Formula & Symmetry & Case & lab value & Method & Remark & Result \\
\hline
La3RhPd & P-1 & - & - & r²SCAN & - & E above hull 49 meV/atom; atomization energy per atom 4.92 eV atom⁻¹; Fermi-level density of states 0.89 per eV per atom; band value of the electronic specific heat coefficient 10.55 mJ/(mol K²); mass density 7.16 g/cm³ \\
wurtzite-stannite copper zinc tin sulfide (Cu2ZnSnS4) & - & - & Cu2ZnSnS4 (I-4): heat capacity = 190 J/(mol K) (polycrystal, 295 K, relaxation calorimetry) & r²SCAN & - & heat capacity C$_v$ at 50 K 56.0 J/(mol K); heat capacity C$_v$ at 100 K 110.4 J/(mol K); heat capacity C$_v$ at 200 K 164.8 J/(mol K); heat capacity C$_v$ at 298 K 181.6 J/(mol K); heat capacity C$_v$ at 600 K 195.2 J/(mol K); heat capacity C$_v$ at 1000 K 197.6 J/(mol K) \\
In$_{20}$Ni$_{11}$Ho$_4$ & C2/m & - & - & r²SCAN & - & E above hull 10 meV/atom; Fermi-level density of states 0.38 per eV per atom; band value of the electronic specific heat coefficient 31.2 mJ/(mol K²); mass density 9.14 g/cm³ \\
Ga$_2$Co$_3$Nb & P4/mmm & - & - & r²SCAN & - & E above hull 114 meV/atom; atomization energy per atom 4.56 eV atom⁻¹; Fermi-level density of states 0.40 per eV per atom; band value of the electronic specific heat coefficient 5.64 mJ/(mol K²); mass density 8.93 g/cm³ \\
Au$_2$IrCoLa$_6$ & P2$_1$/c & - & - & r²SCAN & - & E above hull 65 meV/atom; atomization energy per atom 4.77 eV atom⁻¹; Fermi-level density of states 0.99 per eV per atom; band value of the electronic specific heat coefficient 23.3 mJ/(mol K²); mass density 8.19 g/cm³; formation energy with SOC -0.550 eV atom⁻¹ \\
CoIrHfSc & F$\bar{4}$3m & (110)-oriented surface, thickness t = 9.0 Å & - & PBEsol+DMFT & - & electronic heat capacity coefficient 8.724 mJ/(mol K²) \\
Pt$_6$MoNb & Pmm2 & - & - & r²SCAN & - & E above hull 11 meV/atom; atomization energy per atom 6.29 eV atom⁻¹; Fermi-level density of states 0.55 per eV per atom; band value of the electronic specific heat coefficient 10.40 mJ/(mol K²); mass density 18.3 g/cm³; formation energy with SOC -0.499 eV atom⁻¹ \\
La3Pt4Zn4 & Immm & - & - & r²SCAN & - & entropy of lattice vibrations at 50 K 86 J/(mol K); entropy of lattice vibrations at 100 K 213 J/(mol K); entropy of lattice vibrations at 200 K 383 J/(mol K); entropy of lattice vibrations at 298 K 488 J/(mol K); entropy of lattice vibrations at 600 K 678 J/(mol K); entropy of lattice vibrations at 1000 K 817 J/(mol K) \\
Ti$_3$ZrHf$_4$O$_4$ & Cm & (010) biaxial strain, ε = -1.6% & - & PBEsol+DMFT & - & electronic heat capacity coefficient 9.22 mJ/(mol K²) \\
Ta4As3P5 & P1 & - & - & r²SCAN & - & direction-averaged CLTE at room temperature 5.851 ppm/K; heat-capacity-weighted average of the mode Grüneisen parameters at room temperature 1.270; isobaric heat capacity at room temperature 268.7 J/(mol K); entropy S at T = 298.15 K 306.1 J/(mol K) \\
AlSrSiN$_3$ & P2$_1$ & - & - & r²SCAN & - & entropy of lattice vibrations at 50 K 4.2 J/(mol K); entropy of lattice vibrations at 100 K 18.6 J/(mol K); entropy of lattice vibrations at 200 K 54.6 J/(mol K); entropy of lattice vibrations at 298 K 88.2 J/(mol K); entropy of lattice vibrations at 600 K 169.8 J/(mol K); entropy of lattice vibrations at 1000 K 240.0 J/(mol K) \\
ThBaCs$_2$S$_4$ & P2/m & - & - & r2SCAN+rVV10 & - & heat capacity C$_v$ at 50 K 84.0 J/(mol K); heat capacity C$_v$ at 100 K 143.2 J/(mol K); heat capacity C$_v$ at 200 K 180.8 J/(mol K); heat capacity C$_v$ at 298 K 190.4 J/(mol K); heat capacity C$_v$ at 600 K 197.6 J/(mol K); heat capacity C$_v$ at 1000 K 198.4 J/(mol K) \\
Ga$_2$Ba$_2$As$_2$P & C2/m & - & - & r2SCAN+rVV10 & - & E above hull 112 meV/atom; atomization energy per atom 3.76 eV atom⁻¹; Fermi-level density of states 0.15 per eV per atom; band value of the electronic specific heat coefficient 2.52 mJ/(mol K²); mass density 5.28 g/cm³ \\
GaZn$_4$Ca$_5$ & P4/mmm & - & - & r²SCAN & - & E above hull 41 meV/atom; atomization energy per atom 2.19 eV atom⁻¹; Fermi-level density of states 0.57 per eV per atom; band value of the electronic specific heat coefficient 13.4 mJ/(mol K²); mass density 3.62 g/cm³ \\
Ir$_2$Y$_5$Ge & I4/mcm & - & - & r²SCAN & - & E above hull 56 meV/atom; atomization energy per atom 5.65 eV atom⁻¹; Fermi-level density of states 0.90 per eV per atom; band value of the electronic specific heat coefficient 16.96 mJ/(mol K²); mass density 7.74 g/cm³; formation energy with SOC -0.802 eV atom⁻¹ \\
VTa$_2$N$_3$ & P6$_3$/mmc & - & - & PBEsol+DMFT & - & electronic heat capacity coefficient 8.148 mJ/(mol K²) \\
NpAg$_3$F$_8$ & I4/mmm & - & - & r2SCAN+U & - & E above hull 5 meV/atom; Fermi-level density of states 0.64 per eV per atom; band value of the electronic specific heat coefficient 18.1 mJ/(mol K²); mass density 6.85 g/cm³; DOS at E$_F$ with SOC 0.67 per eV per atom \\
Bi2Cu3O8 & P21/c & - & - & r²SCAN & - & E above hull 93 meV/atom; atomization energy per atom 3.79 eV atom⁻¹; Fermi-level density of states 0.33 per eV per atom; band value of the electronic specific heat coefficient 10.1 mJ/(mol K²); mass density 7.45 g/cm³; formation energy with SOC -0.719 eV atom⁻¹ \\
Mn$_7$TiP$_{12}$O$_{48}$ & P1 & - & - & r2SCAN+U & - & E above hull 85 meV/atom; Fermi-level density of states 0.27 per eV per atom; band value of the electronic specific heat coefficient 42.2 mJ/(mol K²); mass density 3.33 g/cm³ \\
Al$_3$Co$_2$ & I4/mmm & - & - & PBEsol+DMFT & - & electronic heat capacity coefficient 18.995 mJ/(mol K²) \\
Mg2Ru2Sn & - & (100) film, about 10 Å thick (on the ordered crystal's own axes) & - & PBEsol+DMFT & - & electronic heat capacity coefficient 23.620 mJ/(mol K²) \\
La$_4$Sb$_3$ & I$\bar{4}$3d & - & formation enthalpy = -832.1 kJ/mol (300 K, direct-reaction isoperibol calorimetry) & r2SCAN+rVV10 & - & E above hull 0.0 meV/atom; atomization energy per atom 4.95 eV atom⁻¹; Fermi-level density of states 1.14 per eV per atom; band value of the electronic specific heat coefficient 18.76 mJ/(mol K²); mass density 6.75 g/cm³; formation energy with SOC -1.341 eV atom⁻¹ \\
CsCl-type IrTi & - & - & - & r²SCAN & - & E above hull 112 meV/atom; atomization energy per atom 6.75 eV atom⁻¹; Fermi-level density of states 0.96 per eV per atom; band value of the electronic specific heat coefficient 4.54 mJ/(mol K²); mass density 13.3 g/cm³; formation energy with SOC -0.837 eV atom⁻¹ \\
amorphous Al$_2$O$_3$–HfO$_2$ (36.1 mol% Al$_2$O$_3$, 63.9 mol% HfO$_2$) & - & - & - & r2SCAN+rVV10 & a learned potential made the glass & phonon contribution to the entropy at room temperature 2.01 k_B per atom; phonon zero-point energy 79.3 meV/atom \\